{"compound": "Zn4RbP3", "space_group": "P4/mmm, tetragonal", "method": "HSE06 hybrid DFT", "calculated direct band gap [eV]": 0.95, "D_calc [g/cm³]": 4.32, "E_hull (compound itself excluded from the hull) [meV/atom]": -19}
{"compound": "Mn3Ni2O8", "space_group": "P4_32_12, tetragonal", "method": "r2SCAN meta-GGA", "calculated direct band gap [eV]": 1.15}
{"compound": "InVSbO6", "space_group": "C2/c", "method": "HSE06 hybrid DFT", "calculated direct band gap [eV]": 2.77, "calculated fundamental gap including spin–orbit effects [eV]": 2.67}
{"compound": "V4Al2O9", "space_group": "C2/c, monoclinic", "method": "HSE06 hybrid DFT", "calculated direct band gap [eV]": 2.33}
{"compound": "TaCuRb2Se4", "space_group": "Fddd, orthorhombic", "method": "HSE06 hybrid DFT", "calculated direct band gap [eV]": 3.07}
{"compound": "AgBiSnSe3", "space_group": "P3m1", "method": "HSE06 hybrid DFT", "calculated direct band gap [eV]": 0.63}
{"compound": "ZrHfFeS5", "space_group": "C2/m, monoclinic", "method": "HSE06+D3", "calculated direct band gap [eV]": 1.56, "D_calc [g/cm³]": 5.04}
{"compound": "SeO2 (selenium dioxide)", "space_group": "I4/m, tetragonal", "method": "r²SCAN+rVV10", "calculated direct band gap [eV]": 4.44}
{"compound": "C14H9BrN4O", "space_group": "C2/m", "method": "HSE06 hybrid DFT", "calculated direct band gap [eV]": 3.64, "calculated fundamental gap including spin–orbit effects [eV]": 3.64}
{"compound": "Co2AgRb3Cl8", "space_group": "P-3m1, trigonal", "method": "HSE06 hybrid DFT", "calculated direct band gap [eV]": 4.03}
{"compound": "Sn5O10P2", "space_group": "P-1, triclinic", "method": "HSE06 hybrid DFT", "calculated direct band gap [eV]": 3.54, "calculated fundamental gap including spin–orbit effects [eV]": 3.53}
{"compound": "HfY2O5", "space_group": "Cmcm, orthorhombic", "method": "HSE06 hybrid DFT", "calculated direct band gap [eV]": 5.95}
{"compound": "IOF3 (iodosyl trifluoride)", "space_group": "P2_12_12_1, orthorhombic", "method": "HSE06 hybrid DFT", "calculated direct band gap [eV]": 4.93, "calculated fundamental gap including spin–orbit effects [eV]": 4.51, "calculated minimum direct band gap with spin-orbit coupling [eV]": 4.58}
{"compound": "2H-MoSeS", "space_group": "P63mc", "method": "HSE06 hybrid DFT", "calculated direct band gap [eV]": 1.96, "calculated fundamental gap including spin–orbit effects [eV]": 1.35, "lab value": "MoSeS (P3m1): optical gap 1.78 eV (film, 1 layer, 0 K, photoluminescence of the neutral exciton)"}
{"compound": "NbNaRbCl6", "space_group": "P-31c, trigonal", "method": "HSE06 hybrid DFT", "calculated direct band gap [eV]": 1.62}
{"compound": "AgKSe", "space_group": "P6_3/mmc, hexagonal", "method": "HSE06 hybrid DFT", "calculated direct band gap [eV]": 1.13, "calculated fundamental gap including spin–orbit effects [eV]": 1.10}
{"compound": "PdSrP6", "space_group": "C2/m, monoclinic", "method": "HSE06 hybrid DFT", "calculated direct band gap [eV]": 0.79, "calculated fundamental gap including spin–orbit effects [eV]": 0.53}
{"compound": "IrRuSnO6", "space_group": "P4_2nm, tetragonal", "method": "HSE06 hybrid DFT", "calculated direct band gap [eV]": 1.67}
{"compound": "Ca3S4", "space_group": "P2/m, monoclinic", "system": "NSP calculation", "method": "r²SCAN+rVV10", "calculated direct band gap [eV]": 2.26}
{"compound": "MgAs2Se4", "space_group": "C2/m, monoclinic", "method": "HSE06 hybrid DFT", "calculated direct band gap [eV]": 1.28, "calculated fundamental gap including spin–orbit effects [eV]": 1.20}
{"compound": "Sr2Cs3Cl7", "space_group": "I4/mmm, tetragonal", "method": "HSE06 hybrid DFT", "calculated direct band gap [eV]": 6.42, "calculated fundamental gap including spin–orbit effects [eV]": 6.31}
{"compound": "Sr5Te4Se", "space_group": "I4/mmm, tetragonal", "method": "HSE06 hybrid DFT", "calculated direct band gap [eV]": 2.52, "calculated fundamental gap including spin–orbit effects [eV]": 2.17, "calculated minimum direct band gap with spin-orbit coupling [eV]": 2.23}
{"compound": "NbCr3Na3S8", "space_group": "R-3m, rhombohedral", "method": "HSE06 hybrid DFT", "calculated direct band gap [eV]": 1.26}
{"compound": "BiCsSe2", "space_group": "R-3m, rhombohedral", "method": "r²SCAN+rVV10", "calculated direct band gap [eV]": 1.74, "calculated fundamental gap including spin–orbit effects [eV]": 0.90}